According to r2SCAN, V4SiC3 (P63/mmc) has a principal component of the electric field gradient at the silicon site of -7.51 ×10²¹ V/m² and a (V_xx − V_yy)/V_zz at the Si site of 0.00.
According to r2SCAN, cubic Ti₂MnFe (Fm3̄m, No. 225) has a total magnetic moment per atom of 0.48 μ_B/atom.
According to HSE06, hexagonal GaSi₅ (P6̄m2, No. 187) (remark: doubtful: it includes the strain energy of another functional's geometry) has an enthalpy of formation of 0.57 eV per atom.
According to r²SCAN+rVV10 with HSE06 band edges, a Ta(110)/Zr₃N₄(101) stack (remark: this method failed a lab check: a barrier's change between two metals on one substrate) has a Φ_Bn of -0.05 eV and a Φ_Bp of 2.01 eV.
According to r2SCAN, monoclinic CaPd₃P₂ (C2/m, No. 12) has an average partial charge on calcium by Bader partitioning of 1.44 e, an average partial charge on palladium by Bader partitioning of -0.20 e and an average partial charge on phosphorus by Bader partitioning of -0.42 e.
At the r²SCAN+D3(BJ) level, Mo3VTeSSe6 (Pm) shows a cell volume per atom of 20.7 A^3/atom.
According to r2SCAN, orthorhombic YScO₃ (Ibca, No. 73) has an a-axis CTE at 300 K of 7.3 ppm/°C, a linear thermal expansion coefficient α_b at 300 K of 8.2 ppm/°C and a coefficient of thermal expansion (CTE) in the c direction at 300 K of 7.5 ppm/°C.
At the r2SCAN level, cubic SrLaIr₄ (F4̄3m, No. 216) shows a net spin moment with SOC of 0.00 μB per formula unit.
At the r²SCAN+rVV10 level, a-Ge₃₄As₂₁Se₄₅ (remark: a learned potential made the glass) shows a density (d) of 4.544 g/cm³, a Young's modulus of 22.757 GPa, an average coordination number of 2.883, an average nearest-neighbor bond length of 2.437 Å and a ΔE_form of -0.094 eV per atom.
At the r2SCAN level, the (1 0 1) surface of tetragonal EuCu₄Al₈ (I4/mmm, No. 139) (outermost layer Al, subsurface Cu₂Al₂ and, on the other side, outermost layer Al, subsurface EuCu₂Al₂) shows a mean E_surf of 1.27 J/m^2 and an average isotropic surface stress (positive = tensile) of 1.4 N/m.
According to r2SCAN, Sr2Ga2Sn3 (C2/m) has a width of the energy range where the principal components of Re ε differ in sign of 0.00 eV and a mean interband ε″ (800–2500 nm) of 35.
At the r²SCAN+rVV10 level, orthorhombic LiUSnS₄ (Imma, No. 74) shows an absolute local spin moment on U including SOC of 1.54 μ_B and a net spin moment with SOC of 1.57 μB per formula unit.
At the SevenNet-l3i5 (machine-learned potential) level, tetragonal Rb₂MoBr₅I (I4mm, No. 107) shows a B_0 of 9 GPa.
At the r²SCAN+rVV10 level, monoclinic CuAuF₅ (C2/c, No. 15) shows a specific heat at constant volume at 298 K of 0.408 J/g·K.
Experimentally, MgTe (P63mc) has a formation enthalpy of -208 kJ/mol (powder, tabulated experimental enthalpy). According to MS2, wurtzite MgTe (P63mc) has an enthalpy of formation of -0.94 eV per atom.
At the r2SCAN level, cubic AcOF (F4̄3m, No. 216) shows an enthalpy of formation of -4.09 eV per atom.
According to r²SCAN+rVV10, monoclinic Li₂Nb₄O₁₁ (C2/m, No. 12) has a theoretical density of 4.03 g/cm³.
According to B1WC, tetragonal ScAl₄As₅ (I4̄, No. 82) has a cell volume per atom of 23.6 A^3/atom.
At the r2SCAN level, monoclinic Na₂MnRh₂S₆ (C2/m, No. 12) shows a conduction-band density-of-states effective mass of 7.7 m_e, an effective DOS N_c (T = 300 K) of 5.3e+20 per cm³, an energy distance to the next-lowest conduction band with the same spin orientation of 0.09 eV, a hole eff. mass of 1.3 m_e, a hole DOS effective mass of 1.5 m_e and a VB effective density of states at 300 K of 4.6e+19 per cm³.
According to r2SCAN, orthorhombic V₂FeGe (Ama2, No. 40) has an enthalpy of formation of -0.25 eV per atom.
At the r2SCAN level, orthorhombic BaMg₅Zn₂ (Immm, No. 71) shows an optical absorption per unit volume of a small spherical particle in water between 400 and 700 nm of 17 μm²/μm³ and an optical absorption per unit volume of a small spherical particle in water between 700 and 1350 nm of 4.3 μm²/μm³.
At the r²SCAN+rVV10 level, orthorhombic Ag(HF₂)₂ (Fddd, No. 70) shows a closest H–F contact distance of 1.14 Å and a closest Ag–F contact distance of 2.11 Å.
According to r²SCAN+rVV10, C6H14N4O2 (C2/c) has a conduction-band density-of-states effective mass of 8.2 m_e, an effective DOS N_c (T = 300 K) of 5.9e+20 per cm³, an energy distance from the lowest conduction band to the next of 0.01 eV, a hole eff. mass of 2.9 m_e, a hole DOS effective mass of 2.8 m_e and a VB effective density of states at 300 K of 1.2e+20 per cm³.
At the r2SCAN level, monoclinic Sr₂AlGeAs (P2₁/m, No. 11) shows an average electron effective mass of 0.41 m_e.